compound & space group & system & theory & electronic heat capacity coefficient γ [mJ/(mol K²)] & experimental value \\
\hline
cubic Rh₂AuGe & Fm3̄m, No. 225 & - & PBEsol+DMFT & 3.644 & - \\
orthorhombic ordered Hf₀.₇₅Zr₀.₂₅VSn & Amm2, No. 38 & - & PBEsol+DMFT & 6.177 & - \\
VTaS4 & P21212 & - & PBEsol+DMFT & 25.968 & - \\
tetragonal ScRuIn & I4mm, No. 107 & (110) surface plane, d_slab = 4.7 Å & PBEsol+DMFT & 7.302 & - \\
cubic Rh₄Sn₇Pb & P4̄3m, No. 215 & - & PBEsol+DMFT & 9.90 & - \\
tetragonal PdCoIn₄ & P4/mmm, No. 123 & - & PBEsol+DMFT & 11.154 & - \\
cubic WCr₃ & Fm3̄m, No. 225 & (110) surface plane, d_slab = 4.1 Å & PBEsol+DMFT & 18.828 & - \\
MgFeNi2C & P4/mmm & - & PBEsol+DMFT & 9.000 & - \\
TiMo3 & Immm & - & PBEsol+DMFT & 7.132 & - \\
rhombohedral Ti₂GeC & R3̄m, No. 166 & - & PBEsol+DMFT & 6.348 & Ti2GeC (MAX phase, P63/mmc): Sommerfeld coefficient 4.8 mJ/(mol K²) (low-temperature heat capacity) \\
Ag3Rh3Co6Al4 & Cm & - & PBEsol+DMFT & 210.4 & - \\
tetragonal Mg₆NiPtPd₄ & I4/mmm, No. 139 & ε_[001] = +1.6%, uniaxial & PBEsol+DMFT & 8.87 & - \\
hexagonal ScPdSi & P6̄2m, No. 189 & - & PBEsol+DMFT & 4.083 & ScPdSi (Pnma): Sommerfeld coefficient 4.89 mJ/(mol K²) (from 1.9 to 6 K, from the heat capacity, on a polycrystal) \\
monoclinic Co₃Au₃Sn₂ & Pm, No. 6 & ε_[010] = +1%, uniaxial & PBEsol+DMFT & 42.296 & - \\
tetragonal WNi₄ & I4/m, No. 87 & - & PBEsol+DMFT & 13.755 & - \\
CdI2-type titanium(IV) telluride (TiTe2) & - & ε_[11̄00] = +0.5%, uniaxial & PBEsol+DMFT & 3.747 & - \\
VCr₄Al & - & thin film exposing the (101) face, thickness: approx. 8 Å & PBEsol+DMFT & 22.680 & - \\
Ta6WMo & Fmmm & - & PBEsol+DMFT & 21.544 & - \\
tetragonal Co₄Ni₄N & I4/mmm, No. 139 & ε_[001] = +2.4%, uniaxial & PBEsol+DMFT & 139.32 & - \\
Ti₂Pd₂In & - & thin film exposing the (100) face, roughly 11 angstroms thick, using the ordered phase's crystallographic axes & PBEsol+DMFT & 20.940 & - \\
tetragonal TaWNb₂Si₄P₄ & I4mm, No. 107 & - & PBEsol+DMFT & 6.41 & - \\
tetragonal RhNi₄Cu₄ & I4/mmm, No. 139 & (001) surface plane, d_slab = 5.3 Å & PBEsol+DMFT & 144.27 & - \\
Ti2MoSeTe5 & Cm & - & PBEsol+DMFT & 25.389 & - \\
L12 NbRh₃ & - & - & PBEsol+DMFT & 5.768 & - \\